Simulation summary

GGA-PBEsol gives alpha-titanium (remark: doubtful) a room-temperature resistivity of 53.4 μΩ·cm. Experimentally, it has a resistivity of 39 μΩ cm (polycrystal, 273 K, handbook value).
GGA-PBEsol gives Mg2Zn2CdO5 [Imm2, #44] a mixing energy relative to Mg2Zn3O5 and Mg2Cd3O5 in the Imm2 structure of 4.702 meV atom⁻¹.